DFT results

TlAsS₂ (space group P2₁/c)
functional: r²SCAN+D4
cell length a: 6.185 Å
lattice parameter b: 11.417 Å
unit-cell parameter c: 12.409 Å
∠(a, c): 104.12 deg

Mo3WTe8 (space group Imm2), +1.5% biaxial strain in the (010) plane
functional: r²SCAN+rVV10
cell length a: 3.600 Å
lattice parameter b: 28.19 Å
unit-cell parameter c: 6.235 Å
density: 7.833 g/cm^3
mean NN distance: 2.734 Å
minimum first-shell distance around Te: 2.732 Å

Ir₂CoNiAl₄ (space group P4/mmm), Fe_Ni, 1 in 4
functional: r²SCAN
cell length a: 4.169 Å
unit-cell parameter c: 5.837 Å
average distance from the dopant site to its 8 nearest neighbors: 2.517 Å
volume change per atom: -0.287 %

Ti₂HfIn (space group Cmmm)
functional: r²SCAN
cell length a: 4.630 Å
lattice parameter b: 4.639 Å
unit-cell parameter c: 7.237 Å
density: 8.312 g/cm^3
mean NN distance: 2.938 Å
mean nearest-neighbour (NN) distance of hafnium for a coordination number of 8: 2.940 Å

TiGaSi (space group Cmcm), at 12 GPa
functional: r²SCAN
cell length a: 3.569 Å
lattice parameter b: 13.08 Å
unit-cell parameter c: 3.540 Å
density: 5.855 g/cm^3
mean NN distance: 2.497 Å
minimum first-shell distance around Ga: 2.514 Å

Ag5PdAl (space group P1), at 8 GPa
functional: r²SCAN
cell length a: 4.765 Å
lattice parameter b: 4.894 Å
unit-cell parameter c: 4.910 Å
density: 10.23 g/cm^3
mean NN distance: 2.720 Å
minimum first-shell distance around Pd: 2.670 Å

Au₂GaSn₂ (space group Cmc2₁), +2.4% uniaxial strain along [010]
functional: r²SCAN
cell length a: 4.269 Å
lattice parameter b: 13.33 Å
unit-cell parameter c: 8.507 Å
density: 9.616 g/cm^3
mean NN distance: 2.685 Å
minimum first-shell distance around Ga: 2.626 Å

NaTlS₂ (space group C2/m)
functional: GGA-PBEsol
cell length a: 6.750 Å
lattice parameter b: 3.895 Å
unit-cell parameter c: 7.034 Å
density: 5.525 g/cm^3
mean NN distance: 2.755 Å
mean nearest-neighbour (NN) distance of sodium for a coordination number of 6: 2.894 Å

Ag₂InSbSe₄ (space group Cmme)
functional: r²SCAN
cell length a: 8.063 Å
lattice parameter b: 11.38 Å
unit-cell parameter c: 8.081 Å
density: 6.882 g/cm^3
mean NN distance: 2.786 Å

Ag₃Zn₄Al₂ (space group C2/m)
functional: r²SCAN
remark: doubtful: the k-mesh, or the interpolation on it, may be too coarse
cell length a: 12.10 Å
lattice parameter b: 3.946 Å
unit-cell parameter c: 6.179 Å

Ti₃Pt₂Ga (space group P4/mmm)
functional: r²SCAN
cell length a: 2.809 Å
unit-cell parameter c: 11.65 Å

Na3As-type sodium antimonide
functional: HSE
cell length a: 5.330 Å
unit-cell parameter c: 9.480 Å
experiment: a = 5.37, c = 9.52 Å (DO18)

NpPd3 (space group Pm-3m), Zn substituting for Pd, 1 in 24
functional: GGA-PBEsol
cell length a: 4.083 Å
average distance from the dopant site to its 12 nearest neighbors: 2.876 Å
volume change per atom: 0.537 %

V₅Mo₃ (space group P4/mmm), +2.4% uniaxial strain along [001]
functional: r²SCAN
cell length a: 3.026 Å
unit-cell parameter c: 12.41 Å
density: 7.930 g/cm^3
mean NN distance: 2.639 Å
minimum first-shell distance around Mo: 2.633 Å
d_max from Mo to its first coordination shell: 2.655 Å

L12 YPt₃ (space group Pm-3m)
functional: PBE0
cell length a: 4.088 Å
experiment: a = 4.069 Å (X-ray diffraction)

Sr4SbPBr2 (space group I-4m2), at 2 GPa
functional: r²SCAN
cell length a: 6.293 Å
unit-cell parameter c: 13.00 Å
density: 4.278 g/cm^3
mean NN distance: 3.070 Å
minimum first-shell distance around Br: 3.147 Å
d_max from Br to its first coordination shell: 3.318 Å

Ba₂VS₄ (space group P2₁/m)
functional: r²SCAN
cell length a: 6.852 Å
lattice parameter b: 6.689 Å
unit-cell parameter c: 8.976 Å

SrCu₂O₂ (space group I4₁/amd)
functional: r²SCAN
cell length a: 5.460 Å
unit-cell parameter c: 9.815 Å
experiment: a = 5.48, c = 9.82 Å

Sc6AlN7 (space group R-3), P substituting for N (next to 6 Sc), 1 in 14
functional: r²SCAN
cell length a: 8.437 Å
unit-cell parameter c: 7.830 Å
average distance from the dopant site to its 6 nearest neighbors: 2.412 Å
volume change per atom: 4.711 %

Ni5Cu2Au2 (space group Immm), -1% biaxial strain in the (001) plane
functional: GGA-PBEsol
cell length a: 3.566 Å
lattice parameter b: 7.652 Å
unit-cell parameter c: 7.899 Å
density: 12.55 g/cm^3
mean NN distance: 2.487 Å
minimum first-shell distance around Ni: 2.458 Å

Ga₂NP (space group Cm)
functional: r²SCAN
cell length a: 12.95 Å
lattice parameter b: 3.527 Å
unit-cell parameter c: 6.087 Å

CrB-type yttrium monosilicide, -1.5% uniaxial strain along [010]
functional: r²SCAN
cell length a: 4.301 Å
lattice parameter b: 10.41 Å
unit-cell parameter c: 3.841 Å
density: 4.520 g/cm^3
mean NN distance: 2.720 Å
minimum first-shell distance around Y: 2.952 Å
experiment: YSi (Cmcm): a = 4.25 Å (on the paper's own axes); unstrained YSi (Cmcm): density = 4.53 g/cm³ (X-ray)

Sc₂AuIn (space group P4/mmm), at 1 GPa
functional: r²SCAN
cell length a: 3.356 Å
unit-cell parameter c: 7.345 Å
density: 8.065 g/cm^3
mean NN distance: 2.959 Å
minimum first-shell distance around Sc: 2.916 Å
d_max from Sc to its first coordination shell: 3.389 Å

magnesium molybdate (space group Cmcm)
functional: r²SCAN+rVV10
cell length a: 5.729 Å
lattice parameter b: 8.548 Å
unit-cell parameter c: 6.289 Å
density: 3.974 g/cm^3
mean NN distance: 1.810 Å
shortest interatomic distance involving Mo: 1.733 Å